Calculations on V3Ge (space group P4/mmm) with r²SCAN yield an absorption of a small sphere in water (400 to 700 nm) of 12 μm²/μm³ and an absorption of a small sphere in water (700 to 1350 nm) of 3.8 μm²/μm³.

With HSE06, we obtain for Ca$_3$Mg$_2$V$_3$O$_{12}$ (space group I4$_1$/acd) a computed least direct gap of 2.07 eV.

With r²SCAN, we obtain for a neutral zirconium-on-gallium antisite defect in ZrGaAl (space group Pnma) (supercell of 24 atoms) a density of states within about 0.4 eV of the Fermi level of 0.416 states/eV per atom.

Calculations on a hydrogen interstitial in rocksalt ZrP with r²SCAN yield a binding energy of one added H atom of -1.12 eV, a volume that one added H atom takes up of 2.4 Å³ and a change of the cell's net moment with one H atom added of 0.00 μB.

Calculations on LaGaPo$_2$ (space group R-3m) with r2SCAN+rVV10 yield a nearest neighbours (Ga–Po) of 3.29 Å and a nearest neighbours (La–Po) of 3.31 Å.

With r²SCAN, we obtain for Sc$_2$ZnAl$_3$ (space group P6$_3$/mmc) a states at the Fermi level per eV per atom of its element (Sc 3d) of 1.26, a states at the Fermi level per eV per atom of its element (Zn 3d) of 0.024 and a states at the Fermi level per eV per atom of its element (Al 3p) of 0.26.

With r²SCAN, we obtain for SrTb2S4 (space group Pnma) a rms displacement at 298 K (Sr, a) of 0.113 Å, a rms displacement at 298 K (Sr, b) of 0.091 Å, a rms displacement at 298 K (Sr, c) of 0.101 Å, a rms displacement at 298 K (Tb, a) of 0.093 Å, a rms displacement at 298 K (Tb, b) of 0.079 Å and a rms displacement at 298 K (Tb, c) of 0.086 Å.

Calculations on MgAg5 (space group C2/m) with r²SCAN yield an interband ε2 (3 eV) of 3.1 and an interband ε2 (5 eV) of 3.6.

Calculations on Ti2Nb5 (space group C2/m) with r²SCAN yield a density of states within about 0.2 eV of the Fermi level of 1.435 states/eV per atom.

Calculations on Ba3GaTiN4 (space group C2/c) with PET-MAD, harmonic, on a structure that the potential relaxed and DFT didn't yield a lowest optical phonon at Γ (negative if imaginary) by a learned potential of 36 cm⁻¹, a highest phonon at Γ without the LO shift by a learned potential of 778 cm⁻¹, a lowest phonon among the waves that double the cell (negative if imaginary) by a learned potential of 19 cm⁻¹, a most imaginary phonon (negative, or 0 if there is none) by a learned potential of 0 cm⁻¹, a top of the phonon spectrum by a learned potential of 802 cm⁻¹ and a mean phonon frequency by a learned potential of 268 cm⁻¹.

Calculations on holes in BaCa$_2$P$_2$ (space group P-3m1) with HSE06 + SOC yield a highest power factor over relaxation time (300 K) of 25 ×10¹⁰ W/(m K² s), a highest power factor over relaxation time (600 K) of 36 ×10¹⁰ W/(m K² s) and a highest power factor over relaxation time (900 K) of 38 ×10¹⁰ W/(m K² s).

Calculations on electrons in In6MoO12 (space group R-3) with r2SCAN + SOC yield a Seebeck coefficient at 600 K (doping 1e+18 per cm³) of -781 μV/K, a Seebeck coefficient at 600 K (doping 1e+19 per cm³) of -582 μV/K, a Seebeck coefficient at 600 K (doping 1e+20 per cm³) of -384 μV/K and a Seebeck coefficient at 600 K (doping 1e+21 per cm³) of -184 μV/K.

Calculations on Cu$_{15}$AuAl$_4$ (space group P4/mmm) with r²SCAN yield a states at Fermi level with spin-orbit coupling of 0.32 per eV per atom.

Calculations on Tl$_2$CuCoF$_6$ (space group I4/mmm) with r2SCAN+U yield a site moments (Cu) of -0.75 μB and a site moments (Co) of 2.61 μB.

With r2SCAN with the coupling to phonons, we obtain for Sc$_3$AsS$_2$ (space group Immm) a Sommerfeld coefficient γ in r2SCAN, with any correction for spin-orbit coupling of 9.04 mJ/(mol K²).

With HSE06, we obtain for K$_2$TlLaO$_4$ (space group P2/m) a computed least direct gap of 2.57 eV, a computed band gap with spin-orbit coupling of 2.32 eV and a computed least direct gap with spin-orbit coupling of 2.57 eV.

With HSE06, we obtain for delafossite AgInO$_2$ (space group R-3m) a computed band gap of 1.62 eV. Experiment gives it a band gap of 2.0 eV.

Calculations on Mg2C (space group Fm-3m) with r²SCAN yield a volume of 13.2 Å³/atom.

With r2SCAN+U, we obtain for SrCoAs$_2$O$_7$ (space group P2$_1$/c) an elastic constant (C44) of 29.6 GPa, an elastic constant (C55) of 41.4 GPa, an elastic constant (C66) of 40.4 GPa, an elastic constant (C15) of -14.2 GPa, an elastic constant (C25) of -8.6 GPa and an elastic constant (C35) of 0.7 GPa.

Calculations on Bi$_3$AsTe$_3$ (space group P2$_1$/m) with evGW0 yield a computed band gap of 0.40 eV.

Calculations on YPd$_4$Ga$_2$Al (space group R-3m) with r²SCAN (remark: metallic, and in good metals electrons carry most of the heat) yield a bulk over shear modulus of 2.66, a longitudinal sound speed of 4.63 km/s, a transverse sound speed of 2.32 km/s, a mean sound speed of 2.60 km/s, a Debye temperature of 303 K and a minimum lattice thermal conductivity of 0.79 W/(m K).

With r2SCAN+U shifted to the HSE06 gap, we obtain for K2TlFeF6 (space group P21/c) a refractive index at long wavelengths of 1.58, an electronic permittivity of 2.51, a refractive index at 589 nm of 1.61, a birefringence at long wavelengths of 0.006, a birefringence at 589 nm of 0.007 and a Abbe number of 33.

With r²SCAN, we obtain for Zr2AsP (space group R3m) an interband ε2 (3 eV) of 17 and an interband ε2 (5 eV) of 10.

With MACE-MPA-0 (machine-learned potential), we obtain for V (space group Im-3m) (-1% biaxial strain in the (111) plane) a volume of 13.2 Å³/atom. Experiment gives unstrained V (Im-3m) a volume of 13.94 Å³/atom (diffraction).